First-principles data

LuCr2Ga4 [I4/mmm] (double counting: fixed, kelvin: 600) was studied in PBEsol+DMFT at 600 K with a fixed double counting, where its magnetic-ion contribution to the states at the poorer edge of the DMFT gap (0 if there is no gap or a wide band sets it) equals 0.0 %.

Mn4Ca3N7 [P1, No. 1] was studied in DFT-r2SCAN, where its volumetric mass density equals 4.67 g/cm³, its energy relative to the most stable decomposition products equals 125 meV/atom and its E_coh equals 4.48 eV per atom.

Within DFT-PBE, Bi3LaBa3 [R3c, No. 161] (treated as non-magnetic) is found to have a volumetric mass density of 6.74 g/cm³ and an E_coh of 3.51 eV per atom.

Within DFT-PBEsol, B4 ZnO (under biaxial strain of -0.75% in the (0001) plane) is found to have a hole eff. mass (directional harmonic avg.) of 0.409 m₀, a Voigt–Reuss–Hill shear modulus of 38.78 GPa, an E_VRH of 107.2 GPa, a C11 of 204.5 GPa and a C12 of 130.0 GPa. In experiments on unstrained ZnO (P63mc), the Young's modulus is 123 GPa (298 K, isotropic average from single-crystal elastic constants) and the C12 is 117.7 GPa (300 K). In experiments on unstrained ZnO (wurtzite, P63mc), the hole mass is 0.59 m_e (single value) and the C11 is 209.6 GPa. In experiments on unstrained ZnO (zincite, P63mc), the shear modulus is 44.2 GPa (polycrystal, 298 K, 99% dense, ultrasonic interferometry).

Within r2SCAN+rVV10, GaCuK2P2 [Pnma, No. 62] is found to have a computed Kane energy EP of the lowest direct interband transition of 0.00 eV.

Within rev-vdW-DF2, a two-dimensional structure of gamma-GaSe (3-layer slab) is found to have a cleavage energy of 0.26 J/m2.

Within r2SCAN+rVV10, SnCa [Cmcm, No. 63] is found to have an average volume per atom of 29.9 A^3/atom.

GaInN2 [R3m, No. 160] (+0.5% [0001] uniaxial strain) was studied in PBE+D3, where its average volume per atom equals 13.8 A^3/atom.

HfZrTi2N2 [Amm2] was studied in DFT-PBEsol, where its compression modulus equals 206 GPa.

Within DFT-HSE06, beta-Li2TiO3 [C2/c] (remark: without LO-TO splitting) is found to have an ω_max(Γ) of 755 cm⁻¹.

Within DFT-PBE, KI [Fm-3m] (at 3 GPa) (remark: without LO-TO splitting) is found to have an ω_max(Γ) of 133 cm⁻¹. In experiments on KI (Fm-3m), the highest zone-centre phonon is 101 cm⁻¹ (film, far-infrared transmission).

rhombohedral Sb [R-3m, No. 166] (under biaxial strain of -2% in the (0001) plane) was studied in PET-OMAD-S (machine-learned potential), where its E_strain equals 6.309 meV/atom and its mean in-plane normal stress in the tension-positive convention equals -1.589 GPa.

Within r2SCAN+rVV10, GaInS2 [P-1, No. 2] is found to have an average volume per atom of 22.3 A^3/atom.

BiCl2F [Pnma] was studied in r2SCAN+rVV10, where its volumetric mass density equals 5.60 g/cm³, its energy relative to the most stable decomposition products equals 18 meV/atom and its E_coh equals 3.20 eV per atom.

Within DFT-r2SCAN, OsTiLaO6 [Cmm2, No. 35] is found to have a ΔEf of -2.63 eV per atom.

Within r2SCAN+rVV10, Th6Cs7ICl30 [R-3, No. 148] is found to have an average volume per atom of 29.7 A^3/atom.

KAgBi2S4 [R-3m] was studied in DFT-HSE06, where its computed energy band gap equals 1.51 eV.

Within PBEsol+DMFT at 600 K, paramagnetic, YMnI [P-3m1] (double counting: following, kelvin: 600) is found to have an Eg (DMFT, paramagnetic) of 0.0 eV, a DMFT quasiparticle mass enhancement m*/mb of 1.6, a Sommerfeld coefficient γ per formula unit from DMFT of 5.5 mJ/(mol K²), a largest dynamically screened local magnetic moment along a single axis in the paramagnetic phase (DMFT) of 0.7 μ_B and a largest instantaneous local magnetic moment along one axis from DMFT of 2.32 μ_B.

AlLuSe3 [P2_1/m, No. 11] was studied in DFT-HSE06, where its computed smallest direct gap equals 2.75 eV.

Within r2SCAN+U, U2O3 [P-3m1, No. 164] is found to have an average volume per atom of 15.6 A^3/atom.

Within DFT-r2SCAN, alpha-FeSO4 is found to have a maximum on-site magnetic moment of 3.40 μ_B, a saturation magnetization of 0.00 T and an E(lowest non-FM order) − E(FM) of -11 meV per magnetic atom. Experimentally, it has an ordered moment of 4.1 μB (orthorhombic, for Fe, 4.2 K).

Rb3HfBi3 [Cm] was studied in DFT-PBE, where its volumetric mass density equals 5.76 g/cm³, its energy relative to the most stable decomposition products equals 140 meV/atom, its E_coh equals 2.51 eV per atom and its Fermi-level density of states equals 0.34 per eV per atom.

LiAlC [F-43m] was studied in DFT-HSE06, where its computed smallest direct gap equals 4.40 eV.

Within DFT-r2SCAN, BaHgCdSb2 [Pnma] is found to have an average volume per atom of 32.0 A^3/atom.